DFT results

ilmenite-type MnGeO3 (space group R-3) by r2SCAN -> E_f -1.89 eV atom⁻¹
trigonal TcMo2H (space group P-3m1) by PBEsol -> cell volume per atom 11.7 Å^3/atom
orthorhombic BPS4 (space group I222) by the Bethe-Salpeter equation (on r²SCAN's bands) -> BSE binding energy of the lowest singlet exciton 0.737 eV, E(S1) − E(T1) 234.5 meV
hexagonal ZnTe (space group P63mc) by LDA -> computed band gap 1.33 eV; vs experimental value: ZnTe (P63mc): band gap 2.3 eV (nanostructure, micro-photoluminescence of single nanowires at room temperature)
BaPtSi (space group P213) by PBEsol -> maximum-to-minimum directional resistivity ratio 1.00, intrinsic (phonon-limited) resistivity along the easy transport direction at 300 K 34.20 μΩ-cm, square-wire resistivity ρ (w = 8 nm, T = 300 K) 79.0 μΩ-cm, electron momentum relaxation time at 300 K (Drude model) 25.2 fs, PBEsol plasma energy 2.38 eV, resistivity due to phonon scattering at 77 K, calculated with Ziman's formula 5.61 μΩ-cm
Au3Cd3Ga (space group R-3c), no spin by r2SCAN -> crystallographic density Dx 11.93 g/cm^3, cohesive energy per atom 2.43 eV atom⁻¹, DOS at EF 0.28 per eV per atom
rhombohedral SmLiS2 (space group R-3m) by PBEsol -> E_f -1.84 eV atom⁻¹
orthorhombic GaPdY (space group Pnma) by PBE -> bulk modulus K 95 GPa
orthorhombic YTeCl (space group Pmmn) by r2SCAN -> effective mass of electrons 1.12 m0
ZrTa2C3 (space group I4/mmm) by PET-OMat-S (machine-learned potential) -> cell volume per atom 11.8 Å^3/atom
KNa2Li2Bi4 (space group P4/mmm) by r²SCAN+rVV10 -> crystallographic density Dx 6.48 g/cm^3, decomposition energy ΔEd (compound minus competing phases) 32 meV/atom, cohesive energy per atom 2.29 eV atom⁻¹, DOS at EF 0.28 per eV per atom
Rh3Ni (space group P-6m2) by PBEsol -> bulk modulus K 274 GPa
In2Si2O7 (space group C2/m) by PET-OMAD-S (machine-learned potential) (remark: without LO-TO splitting) -> highest optical phonon frequency at Γ 1126 cm-1; vs experimental value: highest zone-centre phonon 1175 cm⁻¹ (infrared spectroscopy)
CaIrO3-type MgGeO3 by HSE06 -> computed minimum direct band gap 4.75 eV; vs experimental value: MgGeO3 (Pbca): optical gap 5.68 eV (polycrystal, 295 K, diffuse reflectance)
SnP2S6 (space group R3) by HSE06 -> computed minimum direct band gap 2.40 eV
Ni2In-type SnMg2 (space group P63/mmc) by PBE -> density of electronic states g(E) within roughly 0.2 eV on either side of the Fermi level 0.357 states/eV per atom